Simulation summary

Formula, Space group, System, measured, Theory, Result
SnAg2Au2Sb, I4mm, -, -, r2SCAN meta-GGA, ΔH_f -0.03 eV/atom
AlGaCr4, P4/mmm, -, -, r2SCAN meta-GGA, G-modulus 108 GPa; elastic modulus (E) 242 GPa; Poisson's ratio 0.12; D_calc 6.29 g/cc; incompressibility K 105 GPa; elastic anisotropy index Aᵁ 0.41
Ca3SbN, P6_3/mmc, ISPIN = 1, Ca3SbN (Pm-3m): volume 22.87 Å³/atom (diffraction), r2SCAN meta-GGA, atomic volume 23.4 Å^3/atom
Ag2SrF6, P2_1/m, -, -, r2SCAN meta-GGA, average Ag Bader charge 1.27 e; average Sr Bader charge 1.73 e; average F Bader charge -0.71 e
Hf3TaAl2C2, P3m1, (10-10) surface, -, r2SCAN meta-GGA, E_surf 2.02 J m-2
VOBr2, Immm, "sheet, 2L", -, r2SCAN+D3(BJ), cleaving energy 0.28 J m-2
B4TeO8, C2/c, T = 300 K, -, r2SCAN meta-GGA, median heat-carrier MFP 29 nm; median v_g of heat-carrying phonons 3.8 km/s; median phonon lifetime (heat-carrying modes) 9.3 ps
L21 SnZrPd2, -, -, -, r2SCAN meta-GGA, atomic volume 18.0 Å^3/atom
Cu2TlKBr4, I222, -, -, r2SCAN+rVV10, hole eff. mass (b direction) 1.7 m_e; effective hole mass parallel to a 1.7 m_e; hole eff. mass (c direction) 3.4 m_e
Be5Au4Pd, P4/mmm, -, -, r2SCAN with the coupling to phonons, γ (r2SCAN) 10.18 mJ/(mol K²)
MnHfAs2O8, I-4m2, -, -, r2SCAN+U, in-plane (ab) hole effective mass 6.2 m_e; hole eff. mass (c direction) 15 m_e
Cu2InAlSe4, I-42m, Si on Al's site, -, r2SCAN with HSE06 band edges, charge-state transition level (+1/0) referenced to the VBM 1.16 eV; charge-state transition level (+1/0) under the CBM 0.02 eV